{"formula": "Pt3Ni2Au", "sg": "No. 123", "xc": "PBEsol+DMFT", "γel [mJ/(mol K²)]": 40.380}
{"formula": "Ni3Sb", "sg": "No. 221", "xc": "PBEsol+DMFT", "γel [mJ/(mol K²)]": 16.056}
{"formula": "AuSn2 crystal", "xc": "r2SCAN", "ΔV/V on formation from the elements [%]": 1.76, "formation energy [kJ/mol]": -49.5, "ΔE vs. competing phases [kJ/mol]": -12.3, "Young's modulus of elasticity [GPa]": 70.4, "bulk elastic modulus [GPa]": 67, "modulus of elasticity in shear [GPa]": 27}
{"formula": "Fe5Ga2B2", "sg": "Cmce", "xc": "r2SCAN", "ΔE_hull [meV per atom]": 74, "cohesive energy per atom [eV per atom]": 4.72, "electronic DOS g(EF) [per eV per atom]": 0.42, "unenhanced Sommerfeld coefficient γ [mJ/(mol K²)]": 8.91, "density ρ [g/cm^3]": 7.50}
{"formula": "Y3Rh2Ga", "sg": "No. 123", "xc": "r2SCAN", "ΔE_hull [meV per atom]": 40, "cohesive energy per atom [eV per atom]": 5.14, "electronic DOS g(EF) [per eV per atom]": 0.47, "unenhanced Sommerfeld coefficient γ [mJ/(mol K²)]": 6.66, "density ρ [g/cm^3]": 7.18}
{"formula": "K3MoSe4", "sg": "No. 217", "case": "at the lattice parameters of K3MoS4", "xc": "PBEsol+DMFT", "γel [mJ/(mol K²)]": 22.624}
{"formula": "V2PtSi2", "sg": "No. 127", "xc": "r2SCAN", "ΔE_hull [meV per atom]": 58, "cohesive energy per atom [eV per atom]": 5.51, "electronic DOS g(EF) [per eV per atom]": 0.15, "unenhanced Sommerfeld coefficient γ [mJ/(mol K²)]": 1.75, "density ρ [g/cm^3]": 8.32, "formation energy E_f calculated with spin–orbit coupling (SOC) [eV per atom]": -0.630}
{"formula": "Fe3Rh3Si2", "sg": "No. 160", "xc": "r2SCAN", "ΔE_hull [meV per atom]": 52, "cohesive energy per atom [eV per atom]": 5.45, "electronic DOS g(EF) [per eV per atom]": 0.51, "unenhanced Sommerfeld coefficient γ [mJ/(mol K²)]": 9.68, "density ρ [g/cm^3]": 8.80}
{"formula": "Y2Si", "sg": "No. 62", "xc": "r2SCAN", "ΔE_hull [meV per atom]": 55, "cohesive energy per atom [eV per atom]": 4.94, "electronic DOS g(EF) [per eV per atom]": 0.37, "unenhanced Sommerfeld coefficient γ [mJ/(mol K²)]": 2.64, "density ρ [g/cm^3]": 4.46}
{"formula": "PdSi", "sg": "No. 221", "xc": "PBEsol+DMFT", "γel [mJ/(mol K²)]": 1.652}
{"formula": "SrGeSe2", "sg": "C2/c", "xc": "r2SCAN+rVV10", "heat capacity at constant volume (50 K) [J/(mol K)]": 46.0, "heat capacity at constant volume (100 K) [J/(mol K)]": 77.2, "heat capacity at constant volume (200 K) [J/(mol K)]": 93.2, "heat capacity at constant volume (298 K) [J/(mol K)]": 96.8, "heat capacity at constant volume (600 K) [J/(mol K)]": 98.8, "heat capacity at constant volume (1000 K) [J/(mol K)]": 99.6}
{"formula": "WCo3", "sg": "No. 139", "case": "(100)-oriented surface, d_slab = 3.6 Å", "xc": "PBEsol+DMFT", "γel [mJ/(mol K²)]": 33.336}
{"formula": "CaPdO3", "sg": "Cmcm", "xc": "first-order quasi-harmonic phonons in HSE06 (with r2SCAN's k-mesh correction)", "αL (directional avg., 300 K, HSE06) [×10⁻⁶ K⁻¹]": 8.0, "mean linear thermal expansion coefficient from 300 to 1000 K calculated with HSE06 [×10⁻⁶ K⁻¹]": 9.6, "Grüneisen γ (300 K, HSE06)": 1.35, "HSE06 thermal pressure coefficient at 300 K [MPa/K]": 3.75, "B_Reuss at 300 K from HSE06 [GPa]": 153.4, "specific heat at constant pressure at 300 K calculated with HSE06 [J/(mol K)]": 94.5}
{"formula": "Sc4Cu2AuAl", "sg": "No. 166", "xc": "r2SCAN", "ΔE_hull [meV per atom]": 43, "cohesive energy per atom [eV per atom]": 4.34, "electronic DOS g(EF) [per eV per atom]": 0.62, "unenhanced Sommerfeld coefficient γ [mJ/(mol K²)]": 11.68, "density ρ [g/cm^3]": 6.02, "formation energy E_f calculated with spin–orbit coupling (SOC) [eV per atom]": -0.491}
{"formula": "TbTe3", "sg": "No. 63", "xc": "r2SCAN+rVV10", "remark": "4f levels left out", "ΔE_hull [meV per atom]": 0.0, "electronic DOS g(EF) [per eV per atom]": 0.20, "unenhanced Sommerfeld coefficient γ [mJ/(mol K²)]": 1.92, "density ρ [g/cm^3]": 7.51, "formation energy E_f calculated with spin–orbit coupling (SOC) [eV per atom]": -1.091, "lab value": "formation enthalpy -386.7 kJ/mol (powder, 298 K, EMF of concentration cells)"}
{"formula": "BaNb4O6", "sg": "No. 123", "xc": "r2SCAN", "equilibrium volume at 300 K [Å3/atom]": 13.25, "crystal density (300 K) [g/cm^3]": 6.89, "bulk modulus K0 in the static approximation [GPa]": 199, "B(0 K) [GPa]": 195, "B(300 K) [GPa]": 192, "Cp at 300 K [J/(mol K)]": 226}